We ran DFT-PBEsol on FrGaO₂ (space group I4̄2d) ((001) in-plane biaxial strain of -1.2%) (remark: without LO-TO splitting) and found that its highest phonon wavenumber at q = 0 (without LO–TO splitting) is 791 cm^-1.
We ran PET-OMat-S (machine-learned potential) on ReRu2 (space group P63/mmc) and found that its elastic stiffness constant C44 is 165.6 GPa, its ν_VRH is 0.268, its polycrystalline longitudinal sound velocity is 5.921 km/s, its transverse acoustic velocity v_T in polycrystalline form is 3.336 km/s and its Debye temperature from elastic constants is 456.3 K.
We ran DFT (r2SCAN) on Ca₂AgZnN (space group P2₁/m) and found that its resistivity–mean free path product along the worst axis is 62.4 ×10⁻¹⁶ Ω m².
We ran r2SCAN+rVV10 with HSE06 band edges on orthorhombic LaFeO₃ (100) covered by fcc Pt (110) (remark: this method failed a lab check: a barrier's change between two metals on one substrate) and found that its Schottky barrier Φ_n is 2.13 eV and its Schottky barrier Φ_p is 1.52 eV.
When NbCoRuIr (space group Pmmm) is calculated with DFT (r2SCAN), the cell volume per atom is 14 Å^3/atom.
We ran DFT (r2SCAN) on Rb₂YAcO₄ (space group P2/m) and found that its ⟨q_Bader⟩(Rb) is 0.80 e, its ⟨q_Bader⟩(Y) is 2.18 e, its ⟨q_Bader⟩(Ac) is 2.16 e and its ⟨q_Bader⟩(O) is -1.49 e.
When NbVW₂S₈ (space group Pmm2) is calculated with r2SCAN+rVV10, the magnitude of m_s(Nb) with SOC is 0.15 μB and the magnitude of m_s(V) with SOC is 0.63 μB.
When LuAgSi (space group P-62m) is calculated with DFT (r2SCAN), the silicon 3p occupation number per atom is 3.3 and the barycentre of the filled part of the Si 3p band referenced to the Fermi energy is -2.90 eV.
When a Ni dopant on a vanadium site in Sr₂VN₃ (space group C2/c) is calculated with r2SCAN with HSE06 band edges (remark: further charges may be stable), the number of unpaired electrons per defect of charge +2 is 1, the number of unpaired electrons per defect of charge +1 is 0.00 and the number of unpaired electrons per defect of charge -2 is 3.
We ran r2SCAN+rVV10 on rhombohedral Ti₂O₃ (0001) on top of orthorhombic YAlO₃ (110) and found that its shortest nearest-neighbor distance across the interface is 1.89 angstrom and its interfacial dipole energy is 0.872 eV.
We ran MACE-MPA-0 (machine-learned potential) on the neutral N self-interstitial in Sc₂SnN (space group P6₃/mmc) (32-atom cell, μ_i = μ_i(pure element)) and found that its E_form is -0.5 eV.
When Al₂Te₅ (space group Cmc2₁) is calculated with r2SCAN+rVV10 and r2SCAN, the 44 component of the elastic stiffness tensor in Voigt notation is 9.1 GPa, the 55 component of the elastic stiffness tensor in Voigt notation is 6.7 GPa and the 66 component of the elastic stiffness tensor in Voigt notation is 17.1 GPa.
When Co₂Al₂Ge (space group P3̄m1) is calculated with SCAN, the cell volume per atom is 13 Å^3/atom.
We ran DFT (r2SCAN) on a (112̄0)-oriented TiCoAl₂ surface (space group R3̄m) (6.9-Å-thick slab) and found that its N(E) within ~0.2 eV of E_F is 0.689 states/eV per atom, its spin polarization ratio near the Fermi energy is -11.69 % and its highest spin moment of any atom is 1.704 μB.
We ran DFT (r2SCAN) on LaY7O12 (space group I212121) and found that its strongest IR peak position is 350 cm^-1, its band strength A of the most intense IR absorption is 2551 km/mol, its total IR intensity is 17037 km/mol and its highest infrared-active longitudinal optical mode frequency is 612 cm^-1.
We ran r2SCAN+U on BaMn₂O₃ (space group Immm) and found that its cell volume per atom is 14 Å^3/atom. As measured, BaMn2O3 (Immm) has a volume of 14.23 Å³/atom (diffraction).
When V₄Cr₂Al₃C₃ (space group C2/c) is calculated with DFT (r2SCAN), the shear elastic modulus is 139 GPa, the elastic modulus is 325 GPa, the Poisson's ratio is 0.17, the calculated density is 5.04 g/cm^3, the bulk modulus is 165 GPa and the A_U is 0.06.
When ZnInF₄ (space group P1) is calculated with DFT (r2SCAN), the ε_inf is 3.19, the ionic dielectric constant is 12.7, the refractive index is 1.79, the birefringence Δn is 0.203, the R (below E_g) is 0.080 and the high-frequency polarizability α_∞ is 7.51 Å³ per formula unit.
We ran DFT (r2SCAN) on La₃Co₂In₃ (space group P6̄2m) and found that its net spin moment is 0.0 μB per atom.
When Sb₂SSeTe (space group C2/m) is calculated with rev-vdW-DF2, the minimum first-shell distance around Te is 2.975 angstrom and the distance from Te to its farthest first-shell neighbor is 3.010 angstrom.
When LiCu2UCl8 (space group P-1) is calculated with r2SCAN+U, the formation energy relative to the convex hull is 34 meV per atom and the calculated density is 3.62 g/cm^3.
When Cs₂VBr₄Cl₂ (space group Fmmm) is calculated with r2SCAN+U+rVV10, the density-of-states mass of conduction electrons is 1.6 mₑ, the effective density of states for electrons at T = 300 K is 5.2e+19 cm⁻³, the energy offset of the next same-spin conduction band is 0.14 eV, the spin splitting between the conduction band edges is 0.89 eV, the effective mass of holes is 1.3 mₑ and the hole DOS effective mass is 2.5 mₑ.
When Cu₃Au₂Zn₃ (space group Pmmm) is calculated with DFT (r2SCAN), the shear elastic modulus is 38.1 GPa, the elastic modulus is 105 GPa, the Poisson's ratio is 0.38, the calculated density is 11.7 g/cm^3, the bulk modulus is 141 GPa and the A_U is 1.9.
When Ca₃Pd₇Ga₂ (space group R3̄m) is calculated with DFT (r2SCAN), the ⟨q_Bader⟩(Ca) is 1.40 e, the ⟨q_Bader⟩(Pd) is -0.72 e and the ⟨q_Bader⟩(Ga) is 0.41 e.